Calculated properties

## GaHgTeI (space group P3m1), 2D slab, number of layers: 3
HSE06+D3 results
energy of cleavage: 0.19 J m-2

## Ga9Y12Ge11 (space group Amm2)
r2SCAN results
number of 4d electrons per yttrium atom in filled states: 2.2
normalized first moment of the occupied Y 4d projected density of states about E_F: -2.49 eV
number of 4s electrons per gallium atom in filled states: 1.1
normalized first moment of the occupied Ga 4s projected density of states about E_F: -6.49 eV
number of 4p electrons per gallium atom in filled states: 2.1
normalized first moment of the occupied Ga 4p projected density of states about E_F: -3.30 eV

## Ca2Sr4Ba9 (space group P-3m1)
r2SCAN results
cohesive energy E_c: 1.98 eV atom⁻¹
mass per unit volume: 3.03 g/cc

## Ag6SeSF2 (space group P1), p-type conduction
r2SCAN with spin–orbit coupling results
remark: The undoped crystal's own electrons and holes change the coefficient by 10 μV/K or more up to 10¹⁸ per cm³ at 600 K and up to 10¹⁹ at 900 K, and the second set's often at heavier doping and lower temperature too. Those values, of which some even have their sign reversed, hang on the gap, and on giving electrons and holes the same relaxation time. r2SCAN usually makes a gap too narrow. HSE06 gives these bands a gap of 1.28 eV
Seebeck coefficient α for a doping density of 1e+18/cm³ at 300 K: 561 μV/K
Seebeck coefficient α for a doping density of 1e+19/cm³ at 300 K: 365 μV/K
Seebeck coefficient α for a doping density of 1e+20/cm³ at 300 K: 183 μV/K
Seebeck coefficient α for a doping density of 1e+21/cm³ at 300 K: 43 μV/K

## Ca5Fe6O14 (space group Cm)
r2SCAN results
total magnetic moment per atom: 0.00 μ_B/atom

## HfNi2Si2/Si(100) interface
r2SCAN results
specific interface energy γ_i: 1.29 J m-2

## tetragonal spinel nickel rhodite
r2SCAN+U results
band gap pressure coefficient: 3.7 meV/GPa
calculated ∂E_g/∂(ln V): -0.71 eV
log-log slope of magnetic moment versus volume: 0.03
bulk modulus B: 193 GPa

## Ni3La2As (space group Fmmm)
r2SCAN results
formation energy from the elements: -0.64 eV atom⁻¹

## C4H8N2O3 (space group P21/c)
HSE06 results
calculated smallest direct band-gap energy E_g,dir: 6.08 eV
calculated band gap with SOC: 6.05 eV

## Mn3Cs2S4 (space group C222)
r2SCAN+rVV10 results
electron effective mass along the a axis: 1.6 m_0
electron m* (∥ c): 1.9 m_0
electron effective mass along the b axis: 2.0 m_0

## PaAg2Rb2Te4 (space group C2/m)
HSE06 results
calculated smallest direct band-gap energy E_g,dir: 1.31 eV

## UInSrBr6 (space group P-31c)
r2SCAN+U results
magnetic polarization J: 0.097 T

## P3121 Se(10-10) on F-43m InP(111)B
r2SCAN+rVV10 with HSE06 band edges results
valence band offset of the film with respect to the substrate: -0.269 eV
conduction band offset of the film with respect to the substrate: -0.0761 eV

## AlIr3Sc4 (space group P4/mmm)
r2SCAN results
number of 3d electrons per scandium atom in filled states: 1.9
normalized first moment of the occupied Sc 3d projected density of states about E_F: -2.70 eV
number of 5d electrons per iridium atom in filled states: 8.0
normalized first moment of the occupied Ir 5d projected density of states about E_F: -3.10 eV
number of 3p electrons per aluminum atom in filled states: 2.6
normalized first moment of the occupied Al 3p projected density of states about E_F: -2.70 eV

## BiLuO3 (space group Pnma), negative charge carriers (e⁻)
HSE06 with spin–orbit coupling results
Seebeck coefficient α for a doping density of 1e+18/cm³ at 600 K: -725 μV/K
Seebeck coefficient α for a doping density of 1e+19/cm³ at 600 K: -527 μV/K
Seebeck coefficient α for a doping density of 1e+20/cm³ at 600 K: -331 μV/K
Seebeck coefficient α for a doping density of 1e+21/cm³ at 600 K: -147 μV/K

## RhBiS (space group P2_13), V_Rh
r2SCAN with HSE06 band edges results
remark: further charges may be stable
(+/-) CTL above the VBM: 0.18 eV
(+/-) CTL below the CBM: 0.76 eV
(-/2-) CTL above the VBM: 0.58 eV
(-/2-) CTL below the CBM: 0.36 eV
(2-/3-) CTL above the VBM: 0.72 eV
(2-/3-) CTL below the CBM: 0.22 eV

## rock-salt InP (space group Fm-3m)
r2SCAN results
maximum phonon frequency: 271 cm⁻¹
average phonon frequency: 144 cm⁻¹
Θ_D from the first moment of the phonon DOS: 276 K
largest phonon band gap: 0 cm⁻¹
E_ZPE: 26.7 meV atom⁻¹
c_V(298 K): 0.326 J/g·K
measured: InP (F-43m): Debye temperature 321 K

## a-ITO (Sn:In = 63:37)
r2SCAN+rVV10 results
remark: a learned potential made the glass
mass density ρ_m: 6.738 g/cc
Young modulus: 125.644 GPa
mean cationic coordination number ⟨CN⟩: 5.874
bond length (mean): 2.103 Å
formation energy E_f: -1.770 eV atom⁻¹

## aluminum nitride, r²SCAN-relaxed geometry
HSE06 results
calculated E_g: 5.59 eV
measured: band gap 5.9 eV

## WTiCoO6 (space group P-31c)
r2SCAN+U shifted to the HSE06 gap results
direct absorption onset at α = 1 μm⁻¹: 3.67 eV
calculated absorption edge offset above E_g: 0.07 eV
direct absorption onset at α = 10 μm⁻¹: 3.84 eV
direct absorption coefficient at 589 nm: 0.00 per μm
ideal solar cell efficiency for a 0.5 μm thick absorber with direct absorption only: 0.7 %

## B2 ScIr (space group Pm-3m)
r2SCAN+rVV10 results
formation energy from the elements: -1.11 eV atom⁻¹
measured: formation enthalpy -180 kJ/mol (by direct synthesis calorimetry)

## BaAu2Ge2 (space group I4/mmm)
r2SCAN results
mean imaginary part of the interband dielectric function from 800 to 2500 nm: 15

## Pd8Ga (space group I4/mmm)
r2SCAN results
mass per unit volume: 11.51 g/cc
average nearest-neighbor distance ⟨d_NN⟩: 2.726 Å
lattice parameter a: 8.280 Å
unit-cell edge length c: 3.875 Å
average distance from the Ga site to its 12 nearest neighbors: 2.731 Å

## ordered W0.75Mo0.25 (space group I4/mmm)
r2SCAN results
resistivity at 300 K with current parallel to a: 5.5 uOhm cm
c-axis resistivity at 300 K: 5.5 uOhm cm

## RhBO3 (space group R-3c), negative charge carriers (e⁻)
HSE06 with spin–orbit coupling results
maximum PF/τ at 300 K: 25 ×10¹⁰ W/(m K² s)
maximum PF/τ at 600 K: 60 ×10¹⁰ W/(m K² s)
maximum PF/τ at 900 K: 77 ×10¹⁰ W/(m K² s)

## TlV2P4O14 (space group P-1)
r2SCAN with spin–orbit coupling results
magnetocrystalline anisotropy constant: 0.036 MJ/m³
MCA energy: 0.030 meV per magnetic atom
spin magnetisation: 0.13 T

## Eu2PdPtGe6 (space group Amm2)
optB86b-vdW+U+SOC results
total magnetic moment per atom: 1.39 μ_B/atom

## Ga41V8 (space group R-3)
r2SCAN results
density of states at the Fermi energy: 0.26 per eV per atom

## Ag3Br2Cl (space group P3m1)
HSE06 results
calculated smallest direct band-gap energy E_g,dir: 2.41 eV
calculated band gap with SOC: 2.36 eV

## GaInB3As5 (space group Cm)
r2SCAN+SOC results
calculated E_g: 0.42 eV

## PdNiKBr6 (space group C2)
r2SCAN+U+rVV10 results
shortest Pd–Br bond length: 2.48 Å
shortest Ni–Br bond length: 2.50 Å
shortest K–Br bond length: 3.20 Å

## C6H7AuN4 (space group P-1)
r2SCAN+rVV10 results
m_e* (24° from [01−1]): 1.9 m_0
m_e* (16° from [111]): 2.9 m_0
electron effective mass along a direction 12° from [100]: 6.8 m_0